When Bi2NiMnO6 (space group P21/c) is calculated with r²SCAN+U, the bulk modulus B_0 is 142 GPa. We ran r²SCAN+U on FeF3 (space group No. 191) and found that its bulk modulus B_0 is 85 GPa. As measured, FeF3 (R-3c) has a bulk modulus of 12 GPa (powder, high-pressure energy-dispersive X-ray diffraction). When Ba3CaTe2O9 (space group No. 164) is calculated with r²SCAN, the bulk modulus B_0 is 116 GPa. We ran GGA-PBEsol on spinel Mg2GeO4 and found that its bulk modulus B_0 is 171 GPa. In experiments on it, the bulk modulus is 179 GPa (spinel, single crystal, 298 K, adiabatic). We ran GGA-PBEsol on YAu3 (space group No. 59) and found that its bulk modulus B_0 is 124 GPa. We ran r²SCAN on YSc5Al6 (space group No. 71) and found that its bulk modulus B_0 is 78 GPa. We ran r²SCAN+U on FeNbO4 (space group Pnc2) and found that its bulk modulus B_0 is 192 GPa. We ran r²SCAN on SrAg2CuF6 (space group No. 14) and found that its bulk modulus B_0 is 66 GPa. We ran r²SCAN+rVV10 on MnCrTe4 (space group P2/m) and found that its bulk modulus B_0 is 37 GPa. We ran r²SCAN on MgMoPd6 (space group No. 123) and found that its bulk modulus B_0 is 183 GPa. We ran r²SCAN+rVV10 on Ba2MnTe3 (space group No. 62) and found that its bulk modulus B_0 is 34 GPa. We ran r²SCAN on Ca3Zn4Si4 (space group No. 71) and found that its bulk modulus B_0 is 69 GPa. When Ba2SrUO6 (space group No. 14) is calculated with r²SCAN, the bulk modulus B_0 is 98 GPa. We ran r²SCAN on Sc8C3OS4 (space group No. 166) and found that its bulk modulus B_0 is 134 GPa. When stannite Ag2CdGeSe4 (space group I-42m) is calculated with r²SCAN+rVV10, the bulk modulus B_0 is 55 GPa. When ZrGeF6 (space group No. 225) is calculated with r²SCAN, the bulk modulus B_0 is 64 GPa.